zinc blende boron monophosphide (F4̄3m), (110)-plane biaxial strain: -0.75% by GFN1-xTB (tight binding) => average volume per atom 11.8 Å³ per atom; vs expt.: unstrained BP (F-43m): volume = 11.77 Å³/atom (diffraction)
Ge2SiC (P-4m2), +1.5% biaxial strain in the (001) plane by r2SCAN+rVV10 => average volume per atom 16.7 Å³ per atom
AuCs₂FO (Cmcm) by HSE06 hybrid DFT => average volume per atom 35.1 Å³ per atom
TeTi₃ (Pm3̄n) by GGA-PBEsol => average volume per atom 16.9 Å³ per atom
CuNdSi (P6̄m2) by r2SCAN meta-GGA => average volume per atom 20.4 Å³ per atom; vs expt.: CuNdSi (P63/mmc): volume = 20.01 Å³/atom (diffraction)
3R-CuLaO₂ by PET-OMAD-S (machine-learned potential) => average volume per atom 18.0 Å³ per atom; vs expt.: volume = 18.10 Å³/atom (diffraction)
Fe₂InV (Fm3̄m) by GGA-PBEsol => average volume per atom 12.7 Å³ per atom
alpha-bismuth(I) bromide by r2SCAN+D4 => average volume per atom 35.4 Å³ per atom; vs expt.: volume = 33.90 Å³/atom (diffraction)
Cl₃GaSSe₅ (Cm) by rev-vdW-DF2 => average volume per atom 33.1 Å³ per atom
Ba3Hg2O5 (P-3m1) by r2SCAN+rVV10 => average volume per atom 22.7 Å³ per atom
B2 RuGa (Pm-3m), at 1.5 GPa by GGA-PBEsol => average volume per atom 13.3 Å³ per atom; vs expt.: RuGa (Pm-3m) at ambient pressure: volume = 13.64 Å³/atom (diffraction)
SrCdAsH (P3m1) by r2SCAN meta-GGA => average volume per atom 21.4 Å³ per atom
monoclinic copper germanium sulphide by PET-OMat-S (machine-learned potential) => average volume per atom 18.8 Å³ per atom
Li₂O₃Os (C2/m) by r2SCAN meta-GGA => average volume per atom 8.9 Å³ per atom
FFeH₂O₂ (Cc) by r2SCAN+U => average volume per atom 8.4 Å³ per atom
rock salt barium monoselenide (Fm3̄m) by PW91 => average volume per atom 36.6 Å³ per atom; vs expt.: volume = 35.94 Å³/atom (diffraction)
FeGaOsRu (F4̄3m) by r2SCAN meta-GGA => average volume per atom 13.3 Å³ per atom
dinickel silicide (Ni₂Si) (I4/mmm) by GGA-PBEsol => average volume per atom 12.1 Å³ per atom; vs expt.: Ni2Si (P63/mmc): volume = 10.51 Å³/atom (diffraction)
PdBe3 (P63/mmc) by GGA-PBE => average volume per atom 9.8 Å³ per atom
ordered Sr₀.₂₅Ca₀.₇₅F₂ (Pm3̄m) by PET-OMAD-S (machine-learned potential) => average volume per atom 13.9 Å³ per atom
thorium oxide difluoride (ThOF₂) (I4₁/amd) by r2SCAN+rVV10 => average volume per atom 14.0 Å³ per atom
Ag₇NiO₂ (R3̄m) by r2SCAN meta-GGA => average volume per atom 14.9 Å³ per atom
2H delafossite copper aluminum dioxide by GGA-PBEsol => average volume per atom 9.9 Å³ per atom; vs expt.: volume = 9.99 Å³/atom (diffraction)
CoLiO₄Ti (Imma) by r2SCAN+rVV10 => average volume per atom 9.6 Å³ per atom
NaSnZn (P4/nmm) by GGA-PBE => average volume per atom 24.5 Å³ per atom
CGeSn₂ (Cm) by PET-MAD-S 1.6 (machine-learned potential) => average volume per atom 21.7 Å³ per atom
YHg (Fm-3m) by r2SCAN meta-GGA => average volume per atom 28.6 Å³ per atom; vs expt.: YHg (Pm-3m): volume = 24.96 Å³/atom (diffraction)
AuI2Br (I4/mcm) by r2SCAN+rVV10 => average volume per atom 36.5 Å³ per atom
3C-SiC (F-43m) by PBE+D3(BJ) => average volume per atom 10.2 Å³ per atom; vs expt.: volume = 10.35 Å³/atom (diffraction)
AlGa₂InP₄ (I4̄2m) by GGA-PBEsol => average volume per atom 21.4 Å³ per atom
K₂MnO₆W (Fm3̄m) by r2SCAN meta-GGA => average volume per atom 11.3 Å³ per atom
H₃RhY (Cmcm) by r2SCAN meta-GGA => average volume per atom 10.0 Å³ per atom